Simulation summary

compound & symmetry & case & functional & remark & result & experiment \\
\hline
hafnium vanadium boride (HfV$_2$B$_6$) & R-3m, No. 166 & - & DFT-PBEsol & - & heat of formation -0.8 eV atom⁻¹ & - \\
Cd$_4$GeSe$_6$ & Cc, No. 9 & - & r2SCAN+rVV10 & - & heat of formation -0.6 eV atom⁻¹ & - \\
alpha-ThCl$_4$ & - & - & r2SCAN+rVV10 & - & density ρ 4.71 g/cm^3; E$_{compound}$ − E$_{competing}$ phases -365 meV per atom; cohesion energy 4.91 eV atom⁻¹ & density 4.64 g/cm³ (tetragonal); ThCl4 (I41/amd): cohesive energy 4.75 eV per atom (heats of formation) \\
niobium zirconium titanium nitride (NbZr$_2$TiN$_4$) & P4/mmm, No. 123 & - & PET-OMat-S (machine-learned potential) & without LO-TO splitting & ω$_{max}$(Γ) 508 cm⁻¹ & - \\
bismuth palladium telluride (BiPdTe) & P-3m1, No. 164 & - & anisotropic Eliashberg theory in PBEsol & - & anisotropic Eliashberg T$_c$ 1.3 K & BiPdTe (C2): superconducting temperature 1.2 K \\
Y$_3$Pt$_2$ intermetallic & R-3, No. 148 & - & DFT (r2SCAN) & - & density ρ 8.97 g/cm^3; E$_{compound}$ − E$_{competing}$ phases 11 meV per atom; cohesion energy 5.87 eV atom⁻¹; DOS at E$_F$ 1.13 per eV per atom & - \\
Mn3Se4 & P-1 & - & DFT (r2SCAN) & - & V/N 21 Å³/atom & - \\
Nb2C & P-3m1 & - & r2SCAN+rVV10, from the Fermi surface & - & mean intraband plasma frequency 3.11 eV & - \\
B19 AuCd & Pmma, No. 51 & - & PBEsol with the coupling to phonons & - & Sommerfeld coefficient 1.74 mJ/(mol K²) & - \\
TlNbS3 & Pnma & - & hybrid DFT (HSE06) & - & calculated E$_g$^dir 0.88 eV & - \\
RbFeCl3 & C2/c & - & PBEsol+DMFT at 600 K, paramagnetic & - & largest instantaneous local magnetic moment along one axis from DMFT 3.88 Bohr magnetons; max. long-lived local moment m$_z$ (DMFT, PM phase) 3.9 Bohr magnetons; paramagnetic DFT+DMFT gap 3.8 eV & - \\
KLaMg2Pb2 & P4/nmm & no spin & DFT (r2SCAN) & - & V/N 32 Å³/atom & - \\
yttrium silver selenide (YAgSe$_2$) & I4$_1$/amd, No. 141 & - & an optimally tuned hybrid (PBE-based, with a spin-orbit correction) & - & calculated energy difference ΔE$_g$ between the smallest direct and fundamental band gaps using the optimally tuned (OT) hybrid 1.47 eV & - \\
strontium actinium copper oxide (Sr$_2$AcCu$_3$O$_6$) & C2/m, No. 12 & - & r2SCAN+rVV10 & - & density ρ 7.04 g/cm^3; E$_{compound}$ − E$_{competing}$ phases 22 meV per atom; cohesion energy 5.25 eV atom⁻¹; DOS at E$_F$ 0.14 per eV per atom & - \\
Sr$_2$NiSbO$_6$ & R-3, No. 148 & - & DFT (r2SCAN) & - & V/N 12 Å³/atom & - \\
chromium iodide (CrI$_2$) & P2$_1$, No. 4 & +1.5% equibiaxial strain in (010) & r2SCAN+D3(BJ) & - & maximum local spin moment 3.820 Bohr magnetons; ΔE vs. the undeformed cell 2.420 meV per atom; average in-plane stress (tensile positive) 0.777 GPa & unstrained CrI2 (Cmc21): ordered moment 2.95 μB (for Cr, 8 K, time-of-flight neutron powder diffraction) \\